Formula; Space group; Case; Method; Remark; Result; observed
GdCrO4; I4122; -; r2SCAN+U; -; bulk elastic modulus 133 GPa; -
tetragonal LuInV2O8; I-4, no. 82; -; DFT-PBEsol; -; lowest q = 0 optical phonon frequency ν_opt (minus sign if imaginary) 119.2 cm⁻¹; -
orthorhombic ZnSnAsP; I212121, no. 24; substitutional Sb impurity at the Sn site, optimal growth conditions for forming the defect; r2SCAN with HSE06 band edges; -; defect formation enthalpy with the Fermi energy at midgap 0.93 eV; -
tetragonal Sr2H2IBr; P4mm, no. 99; -; r2SCAN+rVV10; -; "basal-plane hole effective mass 1.5 mₑ; hole effective mass along the c axis 0.40 mₑ"; -
BN on HgI2; -; -; r2SCAN+rVV10 with HSE06 band edges; this method failed a lab check: barrier for holes; valence band offset (bottom layer relative to the top layer) 0.217 eV; -
cubic Ra2FeSbO6; Fm-3m, no. 225; -; r2SCAN+U; -; total magnetic moment per atom 0.00 Bohr magnetons per atom; -
monoclinic CaAgSbTe3; P21/m, no. 11; substitutional Dy impurity at the Ca site, optimal growth conditions for forming the defect; r2SCAN+rVV10 with HSE06 band edges; -; defect formation enthalpy with the Fermi energy at midgap 0.36 eV; -
hexagonal YZnIn; P63mc, no. 186; -; DFT-r2SCAN; -; "In 5p electron count per atom (filled states) 2.9; occupied In 5p band center relative to the Fermi level -2.19 eV"; -
orthorhombic BaCuScTe3; Cmcm, no. 63; hole carriers; r2SCAN + spin-orbit coupling; The undoped crystal's own electrons and holes change the coefficient by 10 μV/K or more up to 10¹⁹ per cm³ at 600 K and up to 10¹⁹ at 900 K, and the second set's often at heavier doping and lower temperature too. Those values hang on the gap, and on giving electrons and holes the same relaxation time. r2SCAN usually makes a gap too narrow. HSE06 gives these bands a gap of 0.60 eV; "Seebeck coefficient at 600 K and a carrier concentration of 1e+18 cm⁻³ 120 uV/K; Seebeck coefficient at 600 K and a carrier concentration of 1e+19 cm⁻³ 244 uV/K; Seebeck coefficient at 600 K and a carrier concentration of 1e+20 cm⁻³ 130 uV/K; Seebeck coefficient at 600 K and a carrier concentration of 1e+21 cm⁻³ 40 uV/K"; -
tetragonal SrZnGa2Al; I-4m2, no. 119; -; DFT-r2SCAN; -; "ħω_p (intraband, unscreened) 4.90 eV; minimum principal-axis bare plasma energy ħω_p,min 3.33 eV; position of the lowest plasmon resonance 12.90 eV; solar-weighted absorptance of an optically thick sample 44 %; T_vis of a 10 nm film 16 %; spectral extent of optical hyperbolicity 0.00 eV"; -
tetragonal Sr4La5C18; P4/mmm, no. 123; -; r2SCAN, from the Fermi surface; -; ⟨ω_p⟩ 3.60 eV; -
Cs3NaMn2Cl9; P-3m1; -; r2SCAN+U+rVV10; -; "absolute value of the nuclear quadrupole coupling constant of manganese 4.93 MHz; max. NQR freq. (Mn) 1.48 MHz"; -
orthorhombic Au2Be; Pnnm, no. 58; (111) slab; DFT-r2SCAN; perhaps lowered by a distortion; E_surf 0.78 J m-2; -
C5H4N2O7U; P21/c; -; r2SCAN+rVV10 shifted to the HSE06 gap; -; "refractive index at 589 nm in a direction 37° from the a axis 1.68; b-axis refractive index at 589 nm 1.92; refractive index at 589 nm at 35° to the c axis 1.94"; -
P-3m1 Ba5Ta4O15(0001) with a Fm-3m LiI(100) overlayer; -; -; r2SCAN+rVV10 with HSE06 band edges; -; "valence band offset (film relative to the substrate) 1.11 eV; conduction band offset (film relative to the substrate) 1.72 eV"; -
tetragonal CaPt2Al2; P4/nmm, no. 129; -; DFT-r2SCAN; -; formation energy per atom -1.11 eV atom⁻¹; -
triclinic NiIn2Se4; P1, no. 1; -; r2SCAN+rVV10; -; "C45 1.1 GPa; C46 -2.3 GPa; C56 4.8 GPa"; -
chalcopyrite MgSnAs2; -; -; DFT-r2SCAN; -; mean atomic volume 27.7 Å³/atom; -
monoclinic AgCuHgSiS4; Pc, no. 7; -; r2SCAN+rVV10 with the gap of HSE06, with independent particles; -; "imaginary refractive index k of the film at 248 nm 1.22; film n at 248 nm 3.00"; -
orthorhombic ordered W0.5Mo0.5Ni2; Pmmm, no. 47; -; DFT-r2SCAN; -; "W 5d electron count per atom (filled states) 5.1; occupied W 5d band center relative to the Fermi level -3.46 eV; Mo 4d electron count per atom (filled states) 5.4; occupied Mo 4d band center relative to the Fermi level -3.19 eV; Ni 3d electron count per atom (filled states) 8.8; occupied Ni 3d band center relative to the Fermi level -2.33 eV"; -
Fm-3m NbN(100) deposited on Fd-3m LaMg2(100); -; -; r2SCAN+rVV10; -; "ideal work of separation (W_sep) 1.89 J m-2; shortest nearest-neighbor distance across the interface 2.12 Å; contact potential difference (CPD) -0.398 eV"; -
monoclinic SbAs; C2/m, no. 12; -; DFT-HSE06; -; computed E_g 0.00 eV; SbAs (R3m): band gap = 0 eV (metallic, no gap)
Pd5PtCu6; Cmmm; -; DFT-r2SCAN; -; "intraband plasma frequency 5.24 eV; r.m.s. Fermi speed 4.37 ×10⁵ m/s; electrical resistivity times electron MFP 10.4 ×10⁻¹⁶ Ω m²; lowest Drude plasma frequency 5.02 eV; ω_p,max 5.50 eV; electrical resistivity times electron mean free path (ρ·λ) for transport along the best axis 10.0 ×10⁻¹⁶ Ω m²"; -
F-43m BeSe(110) with a Fd-3m La2Zr2O7(110) overlayer; -; -; r2SCAN+rVV10 with HSE06 band edges; -; "valence band offset (film relative to the substrate) -1.89 eV; conduction band offset (film relative to the substrate) 0.324 eV"; -
Sr3Ir2O7; P2/c; -; DFT-r2SCAN; -; C46 -18.0 GPa; -
tetragonal Cr5Al4Si; P4/mmm, no. 123; -; DFT-r2SCAN; -; mean atomic volume 13.5 Å³/atom; -
hcp Tb; P63/mmc; -; DFT-r2SCAN; -; "Tb 5d electron count per atom (filled states) 2.1; occupied Tb 5d band center relative to the Fermi level -1.07 eV"; -
cubic PdBiSb; F-43m, no. 216; -; r2SCAN+rVV10; metallic, and in good metals electrons carry most of the heat; "B/G ratio 4.35; longitudinal sound velocity 3.51 km/s; v_t 1.47 km/s; Debye-averaged speed of sound 1.67 km/s; T_D 170 K; glass limit of κ_lat 0.42 W/mK"; -
triclinic Sm2Si2O7; P-1, no. 2; -; DFT-r2SCAN; -; "C44 62.6 GPa; C55 41.2 GPa; C66 25.2 GPa; C14 2.4 GPa; C15 24.3 GPa; C16 7.5 GPa"; -
trigonal CaBr2·6H2O; P321, no. 150; -; DFT-r2SCAN; -; "refractive index n_⊥ for polarisation normal to c 1.620; refractive index for polarisation parallel to the c-axis 1.574"; -
tetragonal NaAlTe2; I4/mcm, no. 140; -; r2SCAN+rVV10; -; formation energy per atom -0.81 eV atom⁻¹; -
wurtzite-stannite Cu2CdGeS4; Pmn21, no. 31; -; r2SCAN shifted to the HSE06 gap; -; "refractive index at 589 nm for light polarized along a 2.77; b-axis refractive index at 589 nm 2.96; index of refraction for c-polarized light (589 nm) 2.98"; -